Calculated properties

Formula	Space group	Case	Theory	Remark	Work function [eV]	experiment
tetragonal Pt5Pd	#123	(110)-oriented surface, 7.8 Å thick film	GAM	-	5.28	-
cubic LiMgPdSb	#216	(110)-oriented surface	r2SCAN+rVV10	-	3.71	-
KTaSe2	P63/mmc	(0001) surface	r2SCAN+rVV10	-	2.23	-
BaLa2O2N	P-3m1	(01-13) surface	r2SCAN+rVV10	-	2.41	-
LaRhAs	I41md	(001) surface, ending in La over As	r2SCAN	-	2.44	-
tetragonal Sc2Ni2In	#127	(201)-oriented surface, top layer Ni, then Sc	r2SCAN	-	3.80	-
C15 CaPt2	Fd-3m	(100) surface	r2SCAN	-	3.49	-
orthorhombic LaCo2Ga5	#71	(010)-oriented surface, 6.8 Å thick film	HSE03	-	4.02	-
cubic Cd2Zn	#225	(310)-oriented surface	r2SCAN	-	4.07	-
orthorhombic Sc3As2Se	#71	(103)-oriented surface	PBEsol	-	3.59	-
CrIr4	-	(110) surface slab, thickness ≈ 8 Å, indexed as {210} in the underlying cubic cell, Au substituted for the outermost Ir	SCAN+rVV10	doubtful	5.19	-
Sc6Se5	C2/m	(010) surface, 11.3 Å film	MVS	-	3.32	-
perovskite SrIrO3	#62	(001)-oriented surface, top layer half a layer of Sr2Ir2, then O	r2SCAN	-	3.36	SrIrO3 (orthorhombic perovskite, Pnma): work function = 5.3 eV (film, XPS secondary electron cut-off)
double perovskite La2NiIrO6	-	(001)-oriented surface, top layer La2O2, then 2 O	r2SCAN	-	2.52	-
tetragonal Ti3ZnAl2	#123	(110)-oriented surface, 7.9 Å thick film	r2SCAN	-	3.99	-
rhombohedral ordered Ta0.5Nb0.5C	#166	(10-14)-oriented surface	r2SCAN	-	3.62	-
ScAu3	Pmmn	(001) surface, ending in 2 Au over ScAu	r2SCAN	-	4.45	-
full-Heusler Co2FeGe	-	(100)-oriented surface, top layer FeGe, then 2 Co	r2SCAN	-	4.12	-
monoclinic Pt8Si2B	#12	(110)-oriented surface	r2SCAN	-	5.02	-
orthorhombic Na5GaGe2	#72	(100)-oriented surface	r2SCAN	-	2.14	-
Y5Si3	P63/mcm	(10-11) surface, ending in 2 Y over Si	r2SCAN	-	2.88	Y5Si3 (P63/mcm): work function = 3.5 eV
TcAl6	Cmcm	(110) surface, ending in Al over 2 Al	r2SCAN	-	3.88	-
CrB-type tantalum monoboride	-	(130)-oriented surface	r2SCAN	-	4.67	TaB (Cmcm): work function = 2.9 eV
hexagonal Nb2NiAl3	#194	(10-11)-oriented surface, top layer half a layer of Ni, then 2 Al	r2SCAN	-	4.39	-